Q: What does DFT (PBE) give for tetragonal Hf₂Ti₂CN in I-4m2, #119 (1/1 SL)?
A: The density of states within about 0.4 eV of the Fermi level is 0.543 states/eV per atom.

Q: What does r2SCAN meta-GGA give for tetragonal TlScOF₂ in P4/mmm, #123?
A: The formation energy is -3.09 eV/atom.

In the lab, Nb (Im-3m) shows a volume of 18.56 Å³/atom (diffraction).
Task: estimate the revPBE result for cubic Nb in Im-3m, #229.
Answer: volume 18.4 Å³/atom

Q: What does MACE-MPA-0 (machine-learned potential) give for tetragonal Ti₂CuAl in P4/mmm, #123?
A: The lowest optical phonon at the zone centre (negative if imaginary) is 148.0 cm⁻¹.

Q: What does WC give for tetragonal Li₂CP₂ in I4/mmm, #139?
A: The lowest optical phonon at the zone centre (negative if imaginary) is 81.53 cm⁻¹.

Q: What does r2SCAN meta-GGA give for rhombohedral CsNi₃TlSe₂ in R-3m, #166?
A: The net magnetic moment is 0.00 μB/atom.

Q: What does DFT (PBEsol) give for orthorhombic MgNiSb in Pnma, #62 (wavelength: 633, thickness: 10)?
A: The least plasma energy over polarisations is 3.71 eV, the reflectance at 633 nm is 38 %, the plasmonic quality −ε1/ε2 at 633 nm is 0.00, the lightness L* is 71, the redness a* is -4 and the yellowness b* is -6.

Q: What does PET-OMat-S (machine-learned potential) give for T2-MgAl₂C₂ in P-3m1, #164 (-1% [11-20] uniaxial strain)?
A: The energy relative to the unstrained cell is 0.764 meV/atom and the uniaxial stress, positive in tension is -2.239 GPa.

Task: estimate the r2SCAN+D4 result for trigonal SiI₂ in P-3m1, #164.
Answer: formation energy -0.03 eV/atom

Q: What does DFT (PBE) give for BaYAu2Ge2 in P-6m2?
A: The density is 8.59 g/cm³, the energy above competing phases is 10 meV/atom, the cohesive energy is 4.03 eV/atom and the states at Fermi level is 0.59 per eV per atom.

Task: estimate the r2SCAN+U result for Sr3Co2O5Cl2 in Ccce.
Answer: density 4.76 g/cm³

Task: estimate the HSE06 hybrid DFT result for TlWSbO6 in Ima2.
Answer: calculated least direct gap 4.36 eV

Task: estimate the DFT (PBEsol) result for rhombohedral Cd₂GeSiO₆ in R3, #146.
Answer: static dielectric constant 12.8

Task: estimate the PET-OMAD-S (machine-learned potential) result for cubic Lu₃TiH₈ in Pm-3m, #221.
Answer: volume 9.2 Å³/atom

Task: estimate the HSE06 hybrid DFT result for hexagonal LaHSe in P6₃/mmc, #194.
Answer: calculated least direct gap 2.93 eV

Task: estimate the PET-OMat-S (machine-learned potential) result for rhombohedral AgCrSe₂ in R-3m, #166.
Answer: lowest optical phonon at the zone centre (negative if imaginary) 32.07 cm⁻¹

Task: estimate the HSE06 hybrid DFT result for complex of scandium and an adjacent fourfold-coordinated vacancy in HfO₂ with Δμ(O) set to −2 eV.
Answer: relaxation energy of the first electron 1.26 eV and optical depth of the first electron 3.35 eV

Q: What does DFT-LDA give for rhombohedral CsYTe₂ in R-3m, #166?
A: The volume is 36.6 Å³/atom.

Q: What does PET-OMat, harmonic (on a structure that the potential relaxed and DFT didn't) give for NaVH4 in P-6?
A: The lowest optical phonon at Γ (negative if imaginary) by a learned potential is 87 cm⁻¹, the highest phonon at Γ without the LO shift by a learned potential is 1690 cm⁻¹, the lowest phonon among the waves that double the cell (negative if imaginary) by a learned potential is -67 cm⁻¹, the most imaginary phonon (negative, or 0 if there is none) by a learned potential is -67 cm⁻¹ and the top of the phonon spectrum by a learned potential is 1690 cm⁻¹.

Q: What does r2SCAN meta-GGA give for rhombohedral La₂Ni₃Cu₁₄ in R-3m, #166?
A: The net magnetic moment is 0.00 μB/atom.

In experiments on unstrained CdTe (F-43m), the volume is 34.01 Å³/atom (diffraction).
Q: What does DFT (PBEsol) give for sphalerite-type CdTe (+1.5% (001) biaxial strain)?
A: The volume is 34.5 Å³/atom.

Q: What does DFT-LDA give for MgAgAs-type LuNiSb?
A: The lowest optical phonon at the zone centre (negative if imaginary) is 167.1 cm⁻¹.

Q: What does DFT (PBEsol) give for alpha-Mg₃Sb₂ (under 2 GPa) (remark: without LO-TO splitting)?
A: The highest zone-center phonon frequency is 256 cm-1.

Task: estimate the WC result for VMoC in P3m1 (remark: doubtful: it includes the strain energy of another functional's geometry).
Answer: formation energy -0.38 eV/atom

Task: estimate the r2SCAN meta-GGA result for IrPdBe2 in Fm-3m.
Answer: density 12.09 g/cm³, energy above competing phases 40 meV/atom, cohesive energy 5.31 eV/atom and states at Fermi level 0.20 per eV per atom

Q: What does DFT (PBEsol) give for hexagonal WHfN₂ in P-6m2, #187?
A: The elastic constant C13 is 162.2 GPa, the elastic constant C33 is 647.2 GPa, the elastic constant C44 is 200.1 GPa, the Drude plasma energy (along c) is 0.883 eV, the resistivity times mean free path, ρλ (mean over directions) is 43.63 10⁻¹⁶ Ω m² and the resistivity times mean free path, ρλ (along c) is 156.4 10⁻¹⁶ Ω m².

Task: estimate the r2SCAN+rVV10 result for tetragonal SrPdF₄ in I4/mcm, #140.
Answer: volume 14.9 Å³/atom

Task: estimate the HSE06 hybrid DFT result for trigonal Na₂Si(O₂)₃ in P321, #150.
Answer: calculated band gap 4.47 eV

Q: What does r2SCAN meta-GGA give for tetragonal In₂NSb in P-4m2, #115?
A: The calculated band gap is 0.00 eV.

As measured, MnF3 (triclinic, distorted rhombohedral, P-1) has a density of 3.66 g/cm³ (powder, X-ray diffraction).
Task: estimate the r2SCAN+U result for MnF3 in P3121.
Answer: density 3.63 g/cm³ and energy above competing phases 11 meV/atom

Q: What does r2SCAN meta-GGA give for triclinic NaNbMoO₆ in P1, #1?
A: The density is 4.41 g/cm³ and the cohesive energy is 5.78 eV/atom.

Q: What does DFT (PBEsol) give for BeZnSeTe in R3m (+2% uniaxial strain along [0001])?
A: The lattice constant a is 3.957 Å, the lattice constant c is 19.81 Å, the density is 5.210 g/cm³, the mean distance to the nearest neighbour is 2.337 Å, the shortest distance from Zn to its first shell of neighbours is 2.448 Å and the longest distance from Zn to its first shell of neighbours is 2.646 Å.